DFT results

Task: estimate the DFT (r2SCAN) result for TaNbAu₆Zn₄ (space group P4/mmm, tetragonal) (P = 10 GPa).
Answer: volume 15.4 Å³ per atom

Task: estimate the r²SCAN+rVV10 result for Cs₃Ag₂PbCl₉ (space group P3̄m1, trigonal).
Answer: volume 28.8 Å³ per atom

Q: What does r²SCAN+rVV10 give for C₁₀H₆I₂ (space group Cc, monoclinic)?
A: The volume is 13.4 Å³ per atom.
In the lab, C10H6I2 (Cc) shows a volume of 13.68 Å³/atom (100 K, diffraction).

Q: What does r²SCAN+U give for Na₂Tl₃PuO₆ (space group C2/m, monoclinic)?
A: The volume is 16.5 Å³ per atom.

Task: estimate the HSE06+D3 result for corundum-type Co₄Nb₂O₉ (remark: D3 may have made this false).
Answer: volume 10.6 Å³ per atom
Measurements on it find a volume of 10.93 Å³/atom (297 K, diffraction).

Q: What does r²SCAN+rVV10 give for ZnBeTe₂ (space group Pmn2₁, orthorhombic)?
A: The volume is 25.1 Å³ per atom.

Task: estimate the DFT (LDA) result for Ti2MoRu (space group Fm-3m).
Answer: volume 14.3 Å³ per atom

Task: estimate the hybrid DFT (HSE06) result for GeO₂ (space group C2/c, monoclinic).
Answer: volume 14.1 Å³ per atom
Experimentally, GeO2 (P42/mnm) has a volume of 9.23 Å³/atom (diffraction).

Q: What does DFT (r2SCAN) give for Ba₄NiPt (space group P2/m, monoclinic)?
A: The volume is 44.8 Å³ per atom.

Task: estimate the EAM (force field) result for MgPd₃Au₂ (space group P3̄m1, trigonal).
Answer: volume 16.6 Å³ per atom

Q: What does DFT (r2SCAN) give for Hf₂TaC₃ (space group C2/m, monoclinic)?
A: The volume is 12.0 Å³ per atom.

Task: estimate the DFT (r2SCAN) result for Sc₂Cu₃Ga (space group Fmmm, orthorhombic).
Answer: volume 15.8 Å³ per atom

Task: estimate the r²SCAN+rVV10 result for Sn3Te2Se (space group Pnma).
Answer: volume 30.6 Å³ per atom

Task: estimate the DFT (r2SCAN) result for PaTcGe (space group Pnma).
Answer: volume 18.8 Å³ per atom

Q: What does DFT (r2SCAN) give for Pb₃SSe₂ (space group C2/c, monoclinic)?
A: The volume is 28.5 Å³ per atom.

Task: estimate the SOGGA result for BaSr₅Ni₂O₈ (space group C2, monoclinic).
Answer: volume 15.5 Å³ per atom

Q: What does PET-OMat-S (machine-learned potential) give for Ba₄In₅GaSi₂ (space group Imm2, orthorhombic)?
A: The volume is 33.1 Å³ per atom.

Q: What does DFT (r2SCAN) give for Sr₂ScPd₃Sn₄ (space group P4̄m2, tetragonal)?
A: The volume is 24.4 Å³ per atom.

Q: What does DFT (r2SCAN) give for Ba₂Pt₄InGe₃ (space group P4̄m2, tetragonal)?
A: The volume is 21.6 Å³ per atom.

Q: What does MACE-MPA-0 (machine-learned potential) give for ZnCd2S2Te (space group Cm)?
A: The volume is 27.0 Å³ per atom.

Q: What does DFT (r2SCAN) give for Ir₂VGa (space group I4/mmm, tetragonal)?
A: The volume is 13.8 Å³ per atom.

Q: What does DFT-PBEsol give for HfTi₂Nb₄Mo (space group R3̄m, rhombohedral)?
A: The volume is 17.3 Å³ per atom.

Task: estimate the DFT (r2SCAN) result for CaCo₂Si₃ (space group Cmcm, orthorhombic).
Answer: volume 14.2 Å³ per atom

Q: What does DFT (r2SCAN) give for KRhP₄O₁₂ (space group C2/m, monoclinic)?
A: The volume is 14.6 Å³ per atom.